{"formula": "CeBi2MnO6", "sg": "R3", "xc": "r2SCAN+U shifted to the HSE06 gap", "long-wavelength limit of the optical refractive index n∞": 2.32, "high-frequency relative permittivity": 5.38, "n(589 nm)": 2.45, "long-wavelength refractive-index anisotropy": 0.024, "Δn at 589 nm": 0.023, "direct absorption edge (α = 1 μm⁻¹) [eV]": 2.73}
{"formula": "CaY2S4", "sg": "Pnma", "xc": "r2SCAN shifted to the HSE06 gap", "long-wavelength limit of the optical refractive index n∞": 2.36, "high-frequency relative permittivity": 5.55, "n(589 nm)": 2.48, "long-wavelength refractive-index anisotropy": 0.046, "Δn at 589 nm": 0.055, "direct absorption edge (α = 1 μm⁻¹) [eV]": 3.37}
{"formula": "Rb8Sb2Se", "sg": "Immm", "xc": "r2SCAN+rVV10 shifted to the HSE06 gap", "long-wavelength limit of the optical refractive index n∞": 2.37, "high-frequency relative permittivity": 5.62, "n(589 nm)": 2.78, "long-wavelength refractive-index anisotropy": 0.071, "Δn at 589 nm": 0.276, "direct absorption edge (α = 1 μm⁻¹) [eV]": 1.21}
{"formula": "CuAlSiSe4", "sg": "I-4", "xc": "r2SCAN shifted to the HSE06 gap", "long-wavelength limit of the optical refractive index n∞": 2.51, "high-frequency relative permittivity": 6.30, "n(589 nm)": 2.67, "long-wavelength refractive-index anisotropy": 0.010, "Δn at 589 nm": 0.001, "Abbe number (νd)": 12}
{"formula": "NaLiTa2Se4", "sg": "P-3m1", "xc": "r2SCAN shifted to the HSE06 gap", "long-wavelength limit of the optical refractive index n∞": 3.34, "high-frequency relative permittivity": 11.2, "n(589 nm)": 4.48, "long-wavelength refractive-index anisotropy": 0.713, "Δn at 589 nm": 1.516, "direct absorption edge (α = 1 μm⁻¹) [eV]": 1.73}
{"formula": "Sr2MnGaO5", "sg": "Fmmm", "xc": "r2SCAN+U shifted to the HSE06 gap", "long-wavelength limit of the optical refractive index n∞": 1.94, "high-frequency relative permittivity": 3.77, "n(589 nm)": 1.99, "long-wavelength refractive-index anisotropy": 0.076, "Δn at 589 nm": 0.101, "Abbe number (νd)": 22}
{"formula": "MoSCl", "sg": "F-43m", "xc": "r2SCAN shifted to the HSE06 gap", "long-wavelength limit of the optical refractive index n∞": 2.91, "high-frequency relative permittivity": 8.49, "n(589 nm)": 3.34, "direct absorption edge (α = 1 μm⁻¹) [eV]": 2.10, "calculated E_onset − Eg [eV]": 0.27, "direct absorption edge (α = 10 μm⁻¹) [eV]": 2.52}
{"formula": "Cu2ZnSnS4", "sg": "Pmn21", "experiment": "Cu2ZnSnS4 (I-4): refractive index = 2.812 (at 619.9 nm, 300 K, spectroscopic ellipsometry); Cu2ZnSnS4 (I-4): electronic permittivity = 7 (room-temperature ellipsometry)", "xc": "r2SCAN shifted to the HSE06 gap", "long-wavelength limit of the optical refractive index n∞": 2.74, "high-frequency relative permittivity": 7.50, "n(589 nm)": 2.90, "long-wavelength refractive-index anisotropy": 0.141, "Δn at 589 nm": 0.289, "direct absorption edge (α = 1 μm⁻¹) [eV]": 1.29}
{"formula": "Cs3B3O4(OH)4·2H2O", "sg": "Cmc21", "xc": "r2SCAN shifted to the HSE06 gap", "long-wavelength limit of the optical refractive index n∞": 1.58, "high-frequency relative permittivity": 2.49, "n(589 nm)": 1.59, "long-wavelength refractive-index anisotropy": 0.027, "Δn at 589 nm": 0.028, "Abbe number (νd)": 74}
{"formula": "HfIrZnAl", "sg": "F-43m", "xc": "r2SCAN shifted to the HSE06 gap", "long-wavelength limit of the optical refractive index n∞": 4.80, "high-frequency relative permittivity": 23.1, "n(589 nm)": 4.60, "direct absorption edge (α = 1 μm⁻¹) [eV]": 1.22, "calculated E_onset − Eg [eV]": 0.84, "direct absorption edge (α = 10 μm⁻¹) [eV]": 1.47}
{"formula": "CuInTi4Se8", "sg": "R3m", "xc": "r2SCAN shifted to the HSE06 gap", "long-wavelength limit of the optical refractive index n∞": 3.50, "high-frequency relative permittivity": 12.3, "n(589 nm)": 3.23, "long-wavelength refractive-index anisotropy": 0.077, "Δn at 589 nm": 0.368, "direct absorption edge (α = 1 μm⁻¹) [eV]": 1.16}
{"formula": "CoTiF6", "sg": "R-3", "xc": "r2SCAN+U shifted to the HSE06 gap", "long-wavelength limit of the optical refractive index n∞": 1.61, "high-frequency relative permittivity": 2.60, "n(589 nm)": 1.64, "long-wavelength refractive-index anisotropy": 0.004, "Δn at 589 nm": 0.005, "Abbe number (νd)": 27}
{"formula": "FrCuPaSe3", "sg": "Cmcm", "xc": "r2SCAN+rVV10 shifted to the HSE06 gap", "long-wavelength limit of the optical refractive index n∞": 2.32, "high-frequency relative permittivity": 5.38, "n(589 nm)": 2.46, "long-wavelength refractive-index anisotropy": 0.203, "Δn at 589 nm": 0.291, "direct absorption edge (α = 1 μm⁻¹) [eV]": 2.33}
{"formula": "β-magnesium sulfate", "experiment": "MgSO4 (phase not stated): refractive index = 1.58 (powder, filler pigment)", "xc": "r2SCAN shifted to the HSE06 gap", "long-wavelength limit of the optical refractive index n∞": 1.59, "high-frequency relative permittivity": 2.52, "n(589 nm)": 1.60, "long-wavelength refractive-index anisotropy": 0.017, "Δn at 589 nm": 0.018, "Abbe number (νd)": 91}
{"formula": "Pb2TeO6", "sg": "P-31c", "xc": "r2SCAN shifted to the HSE06 gap", "long-wavelength limit of the optical refractive index n∞": 2.13, "high-frequency relative permittivity": 4.54, "n(589 nm)": 2.25, "long-wavelength refractive-index anisotropy": 0.043, "Δn at 589 nm": 0.003, "direct absorption edge (α = 1 μm⁻¹) [eV]": 2.66}
{"formula": "Y2MgVO6", "sg": "R-3", "xc": "r2SCAN+U shifted to the HSE06 gap", "long-wavelength limit of the optical refractive index n∞": 2.09, "high-frequency relative permittivity": 4.38, "n(589 nm)": 2.17, "long-wavelength refractive-index anisotropy": 0.023, "Δn at 589 nm": 0.003, "Abbe number (νd)": 13}
{"formula": "C4H8O2", "sg": "P-1", "xc": "r2SCAN+rVV10 shifted to the HSE06 gap", "long-wavelength limit of the optical refractive index n∞": 1.53, "high-frequency relative permittivity": 2.34, "n(589 nm)": 1.54, "long-wavelength refractive-index anisotropy": 0.095, "Δn at 589 nm": 0.100, "Abbe number (νd)": 71}
{"formula": "BiSnF5", "sg": "C2/c", "xc": "r2SCAN shifted to the HSE06 gap", "long-wavelength limit of the optical refractive index n∞": 1.72, "high-frequency relative permittivity": 2.95, "n(589 nm)": 1.77, "long-wavelength refractive-index anisotropy": 0.052, "Δn at 589 nm": 0.057, "Abbe number (νd)": 20}
{"formula": "Na2UW2O10", "sg": "P-1", "xc": "r2SCAN shifted to the HSE06 gap", "long-wavelength limit of the optical refractive index n∞": 1.98, "high-frequency relative permittivity": 3.93, "n(589 nm)": 2.03, "long-wavelength refractive-index anisotropy": 0.094, "Δn at 589 nm": 0.102, "Abbe number (νd)": 29}
{"formula": "Ag2TiF6", "sg": "P-31m", "xc": "r2SCAN shifted to the HSE06 gap", "long-wavelength limit of the optical refractive index n∞": 1.70, "high-frequency relative permittivity": 2.88, "n(589 nm)": 1.73, "long-wavelength refractive-index anisotropy": 0.007, "Δn at 589 nm": 0.005, "Abbe number (νd)": 28}
{"formula": "NASICON-type AgSn2(PO4)3", "xc": "r2SCAN shifted to the HSE06 gap", "long-wavelength limit of the optical refractive index n∞": 1.64, "high-frequency relative permittivity": 2.68, "n(589 nm)": 1.65, "long-wavelength refractive-index anisotropy": 0.018, "Δn at 589 nm": 0.019, "Abbe number (νd)": 65}
{"formula": "C12H32Au2Cl8N2O6", "sg": "P-1", "xc": "r2SCAN+rVV10 shifted to the HSE06 gap", "long-wavelength limit of the optical refractive index n∞": 1.73, "high-frequency relative permittivity": 3.00, "n(589 nm)": 1.78, "long-wavelength refractive-index anisotropy": 0.215, "Δn at 589 nm": 0.268, "direct absorption edge (α = 1 μm⁻¹) [eV]": 2.72}
{"formula": "RbKAu4P2", "sg": "I-4m2", "xc": "r2SCAN+rVV10 shifted to the HSE06 gap", "long-wavelength limit of the optical refractive index n∞": 3.42, "high-frequency relative permittivity": 11.7, "n(589 nm)": 3.92, "long-wavelength refractive-index anisotropy": 0.282, "Δn at 589 nm": 1.920, "direct absorption edge (α = 1 μm⁻¹) [eV]": 0.97}
{"formula": "AcSbOS2", "sg": "P4/nmm", "xc": "r2SCAN+rVV10 shifted to the HSE06 gap", "long-wavelength limit of the optical refractive index n∞": 4.19, "high-frequency relative permittivity": 17.6, "long-wavelength refractive-index anisotropy": 2.067, "Δn at 589 nm": 0.713, "direct absorption edge (α = 1 μm⁻¹) [eV]": 0.67, "calculated E_onset − Eg [eV]": 0.00}